Compound	Symmetry	Functional	Remark	Result	experiment
MgPt2Zn2Ga2	R-3m	PBEsol	-	elastic constant C33 199.8 GPa; elastic constant C44 24.86 GPa; isotropic Poisson ratio (VRH) 0.358; polycrystalline longitudinal sound velocity 4.153 km/s; polycrystalline transverse sound velocity 1.954 km/s; ΘD (elastic) 261.5 K	-
cubic diamond (C)	-	PBE0	-	elastic constant C33 1139 GPa; elastic constant C44 610 GPa; elastic constant C66 610 GPa	C44 = 577.4 GPa (diamond, single crystal, Brillouin scattering)
EuB6	Pm-3m	PBE	-	elastic constant C33 436 GPa; elastic constant C44 63.6 GPa; elastic constant C66 63.6 GPa	C44 = 60 GPa (single crystal, 200 K, ultrasonic)
MgAgAs-type HfNiSn	-	PBE+D3	-	elastic constant C33 258 GPa; elastic constant C44 78.0 GPa; elastic constant C66 78.0 GPa	-
Ni2B	P-62m	PBEsol	-	elastic constant C33 304.6 GPa; elastic constant C44 165.7 GPa; isotropic Poisson ratio (VRH) 0.366; polycrystalline longitudinal sound velocity 6.844 km/s; polycrystalline transverse sound velocity 3.144 km/s; ΘD (elastic) 513.9 K	-
NaMnF3	Pnma	vdW-DF3-opt2	-	elastic constant C33 92.2 GPa; elastic constant C44 20.7 GPa; elastic constant C66 26.3 GPa	-
KPb2Cl5	P21/c	PBE	it relaxed far from the starting structure	elastic constant C33 35.0 GPa; elastic constant C44 10.2 GPa; elastic constant C66 10.6 GPa	-
sinoite (Si2ON2)	-	revPBE	-	elastic constant C33 311 GPa; elastic constant C44 130 GPa; elastic constant C66 73.3 GPa	-
NbSe3	P21/m	optB88-vdW	-	elastic constant C33 87.6 GPa; elastic constant C44 29.9 GPa; elastic constant C66 16.4 GPa	-
SrZn2F6	P-31m	PBEsol	-	elastic constant C33 84.17 GPa; elastic constant C44 36.36 GPa; isotropic Poisson ratio (VRH) 0.342; polycrystalline longitudinal sound velocity 4.963 km/s; polycrystalline transverse sound velocity 2.433 km/s; ΘD (elastic) 336.8 K	-
chalcopyrite CuGaSe2	-	BEEF-vdW	-	elastic constant C33 76.2 GPa; elastic constant C44 36.4 GPa; elastic constant C66 36.6 GPa	-
Mg3BN3	P4/mmm	PBEsol	-	elastic constant C33 269.0 GPa; elastic constant C44 21.44 GPa; isotropic Poisson ratio (VRH) 0.313; polycrystalline longitudinal sound velocity 8.228 km/s; polycrystalline transverse sound velocity 4.293 km/s; ΘD (elastic) 650.1 K	-
Ti4CuNi	P4/mmm	PBEsol	-	elastic constant C33 174.6 GPa; elastic constant C44 89.75 GPa; isotropic Poisson ratio (VRH) 0.312; polycrystalline longitudinal sound velocity 6.167 km/s; polycrystalline transverse sound velocity 3.227 km/s; ΘD (elastic) 440.7 K	-
perovskite KZnF3	Pm-3m	BEEF-vdW	-	elastic constant C33 105 GPa; elastic constant C44 33.8 GPa; elastic constant C66 33.8 GPa	C44 = 38.1 GPa
Cs3RbS2	P-4m2	LDA	-	elastic constant C33 33.62 GPa; elastic constant C44 3.50 GPa; isotropic Poisson ratio (VRH) 0.379; polycrystalline longitudinal sound velocity 2.711 km/s; polycrystalline transverse sound velocity 1.197 km/s; ΘD (elastic) 118.1 K	-
fluorite-type SrCl2	Fm-3m	r2SCAN+D4	-	elastic constant C33 75.9 GPa; elastic constant C44 10.1 GPa; elastic constant C66 10.1 GPa	C44 = 9.72 GPa (195 K, ultrasonic pulse echo)
BaCaGa	P4/nmm	HSE06	-	elastic constant C33 30.62 GPa; elastic constant C44 7.34 GPa; isotropic Poisson ratio (VRH) 0.266; polycrystalline longitudinal sound velocity 3.049 km/s; polycrystalline transverse sound velocity 1.722 km/s; ΘD (elastic) 171.4 K	-
Pt3Cu2	R-3m	PBEsol	-	elastic constant C33 350.0 GPa; elastic constant C44 51.12 GPa; isotropic Poisson ratio (VRH) 0.349; polycrystalline longitudinal sound velocity 4.479 km/s; polycrystalline transverse sound velocity 2.158 km/s; ΘD (elastic) 301.4 K	-
Ca4Cu	P-421c	PBEsol	-	elastic constant C33 41.04 GPa; elastic constant C44 4.08 GPa; isotropic Poisson ratio (VRH) 0.337	-